Simulation summary

Within r2SCAN, BaNi$_2$In$_9$ (P6/mmm) is found to have a N_5d(E$_F$) of Ba in states/(eV·Ba atom) of 0.45, a N_3d(E$_F$) of Ni in states/(eV·Ni atom) of 0.52, a N_5s(E$_F$) of In in states/(eV·In atom) of 0.14 and a N_5p(E$_F$) of In in states/(eV·In atom) of 0.22. Within HSE06, a (100) film of KAuBr3 (about 11 Å thick (on the ordered crystal's own axes), with I for the outermost Br) is found to have a valence band maximum below the vacuum level of 5.88 eV. Within r2SCAN, Y10RuAg3 (P63/mmc) is found to have an Y 4d orbital occupancy per atom of 2.1, a normalized first moment of the occupied Y 4d projected density of states about E$_F$ of -1.25 eV, a Ru 4d orbital occupancy per atom of 7.6, a normalized first moment of the occupied Ru 4d projected density of states about E$_F$ of -2.30 eV, an Ag 4d orbital occupancy per atom of 9.7 and a normalized first moment of the occupied Ag 4d projected density of states about E$_F$ of -4.99 eV. In$_6$Te$_5$ (R-3m) (spin-orbit: if heavy) was studied in Eliashberg theory (on r2SCAN's linear response, with PBEsol's spin-orbit correction), where its ξ$_0$ (clean limit, r2SCAN + any SOC correction) equals 164 nm, its relative spread of the superconducting gap over the Fermi surface (r2SCAN, with any SOC correction) equals 32 % and its r2SCAN λ⟨ω²⟩ with spin-orbit correction where applied equals 52 meV². Within r2SCAN, hexagonal AlMnGd3S7(12-30) (P63) (outermost layer 2 S, subsurface S) is found to have an E$_{surf}$ of 0.76 J m-2. Within r2SCAN+U, Ga$_2$V$_4$O$_9$ (C2/c) is found to have a net magnetic moment μ of 0.00 μB/atom. Ga2GeTe4 (P21) was studied in r2SCAN+rVV10, where its volume per atom equals 30.3 A^3/atom. The Nb$_\text{In}$ defect in a-InGaZnO$_4$ (mean over sites) was studied in HSE06 (remark: this method failed its lab check; a learned potential made the glass; only 1 of 6 sites gave a value), where its (2+/1+) thermodynamic transition level above the valence band edge equals 2.90 eV and its (2+/1+) thermodynamic transition level below the conduction band edge equals -0.13 eV. NbZn$_2$ (I4/mmm) was studied in WC, where its density of states within about 0.2 eV of the Fermi energy equals 0.305 states/eV per atom and its average Fermi velocity equals 6.595 10⁵ m/s. C$_{22}$H$_{24}$N$_4$NiO$_8$ (P-1) was studied in r2SCAN+rVV10, where its effective mass of holes in a direction inclined at 5° to [1−1−1] equals 0.82 mₑ, its effective mass of holes in a direction inclined at 6° to [11−1] equals 4.7 mₑ and its effective mass of holes in a direction inclined at 23° to [101] equals 25 mₑ. Within r2SCAN, Hf5Ga2C3 (R-3m) is found to have a shear modulus of 122 GPa and an elastic modulus (E) of 292 GPa. Pd$_3$InSb$_2$ (Cmcm) was studied in r2SCAN, where its K$_0$ equals 115 GPa. Within rVV10, N substituting for S (site 1 of 3) in VPt3S3Se5 (Cm) (16.7% N) is found to have a density of states within about 0.4 eV of the Fermi energy of 0.351 states/eV per atom, a spin polarization near the Fermi level of 27.58 %, a total spin moment m$_s$ of the cell of 1.109 μ_B and a maximum local spin moment of 0.683 μ_B. Within r2SCAN with HSE06 band edges, the Al$_\text{Zr}$ defect in Pb$_3$ZrTi$_2$O$_9$ (Pmm2) (remark: further charges may be stable) is found to have a spectral width of the emission at T = 300 K (e⁻ capture, initial q = 0) of 0.61 eV. HgSO4 (Pmn21) was studied in r2SCAN, where its electron band mass equals 0.39 mₑ. Hole transport in BaCaSi (Pnma) was studied in r2SCAN + SOC (remark: The undoped crystal's own electrons and holes change the coefficient by 10 μV/K or more up to 10¹⁹ per cm³ at 600 K and up to 10²⁰ at 900 K, and the second set's often at heavier doping and lower temperature too. Those values, of which some even have their sign reversed, hang on the gap, and on giving electrons and holes the same relaxation time. r2SCAN usually makes a gap too narrow. HSE06 gives these bands a gap of 0.68 eV), where its max. power factor/τ (T = 300 K) equals 7.6 ×10¹⁰ W/(m K² s) and its max. power factor/τ (T = 600 K) equals 18 ×10¹⁰ W/(m K² s). Ti$_2$N (P-3m1) was studied in r2SCAN (remark: the magnetic order is undecided), where its highest magnetic moment on any atom equals 0.11 μ_B, its magnetic polarization J equals 0.14 T, its abs((N_↑ − N_↓)/(N_↑ + N_↓)) at E$_F$ equals 31 % and its energy of the lowest non-ferromagnetic order relative to the ferromagnetic state equals 3.2 meV per magnetic atom. Within r2SCAN+rVV10, CaPtCl6 (C2/c) is found to have an E$_{hull}$ of 0.0 meV atom⁻¹, an E$_{coh}$ of 3.50 eV per atom, a ρ$_{calc}$ of 3.88 g cm⁻³ and a SOC-corrected formation energy of -1.482 eV per atom. Within r2SCAN + SOC, hole transport in ZnGa$_2$TeSe$_3$ (P1) is found to have a Seebeck coefficient S at T = 900 K and doping concentration 1e+18 cm⁻³ of 654 μV/K, a Seebeck coefficient S at T = 900 K and doping concentration 1e+19 cm⁻³ of 457 μV/K, a Seebeck coefficient S at T = 900 K and doping concentration 1e+20 cm⁻³ of 270 μV/K and a Seebeck coefficient S at T = 900 K and doping concentration 1e+21 cm⁻³ of 126 μV/K. Hf$_3$TiSe$_8$ (R-3m) (on the lattice of Hf3ZrSe8) was studied in PBEsol, where its calculated min. direct gap equals 0.165 eV. Ti$_{19}$O$_{30}$ (P1) was studied in r2SCAN+U, where its E$_{hull}$ equals 27 meV atom⁻¹ and its ρ$_{calc}$ equals 4.33 g cm⁻³. Within r2SCAN+rVV10, Ag$_2$InSiTe$_4$ (Fmm2) (remark: metallic, and in good metals electrons carry most of the heat) is found to have a bulk modulus divided by modulus of rigidity of 3.31, a longitudinal wave velocity of 3.14 km s⁻¹, a shear sound velocity of 1.46 km s⁻¹, a Debye-averaged speed of sound of 1.64 km s⁻¹, a Θ$_D$ of 155 K and a lower limit of lattice thermal conductivity of 0.34 W/(m K). Ba$_2$CaPd$_3$O$_6$ (Fmmm) was studied in r2SCAN, where its volume per atom equals 15.7 A^3/atom. As measured, it has a volume of 15.55 Å³/atom (diffraction). Cr2Ni3Rh4 (C2/m) was studied in r2SCAN, where its K$_0$ equals 199 GPa. K$_2$CdNpO$_6$ (Fm-3m) was studied in HSE06, where its magnitude of the largest O magnetic moment within atomic spheres equals 0.14 μ_B. Within r2SCAN, Mg$_6$GaSn$_5$ (P2/m) is found to have a resistivity × MFP, worst axis of 11.1 ×10⁻¹⁶ Ω m². TiP$_2$O$_6$F$_2$ (P-3m1) was studied in r2SCAN+rVV10 (remark: has imaginary modes; without LO-TO splitting), where its highest optical phonon frequency at Γ equals 1171 cm^-1. HfSn$_3$S$_8$ (P2) was studied in r2SCAN, where its mean bond length at the Sn site for 6-fold coordination equals 2.569 angstrom and its mean bond length at the Hf site for 6-fold coordination equals 2.536 angstrom. Within r2SCAN+rVV10, rock-salt YBi (Fm-3m) (remark: metallic, and in good metals electrons carry most of the heat) is found to have an electronic part of the thermal conductivity (WF law, r2SCAN, 300 K) of 28 W/(m K), a bulk modulus divided by modulus of rigidity of 1.62, a longitudinal wave velocity of 3.73 km s⁻¹, a shear sound velocity of 2.17 km s⁻¹, a Debye-averaged speed of sound of 2.41 km s⁻¹, a Θ$_D$ of 228 K and a lower limit of lattice thermal conductivity of 0.45 W/(m K). La$_2$Pd$_3$AuP$_4$ (P-4m2) was studied in r2SCAN, where its stiffness coefficient c$_{11}$ equals 178 GPa, its stiffness coefficient c$_{12}$ equals 94.7 GPa, its stiffness coefficient c$_{13}$ equals 96.7 GPa, its stiffness coefficient c$_{33}$ equals 194 GPa, its stiffness coefficient c$_{44}$ equals 54.9 GPa and its stiffness coefficient c$_{66}$ equals 31.0 GPa. Within r2SCAN, FeAsP (Pmn2$_1$) (at 600 K) is found to have a median mean free path of heat carriers of 24 nm, a median group velocity of heat-carrying phonons of 3.4 km s⁻¹ and a median relaxation time of heat-carrying phonons of 7.2 ps. Within r2SCAN, ZrNi$_4$Zn (F-43m) is found to have a D(E$_F$) of 0.57 per eV per atom.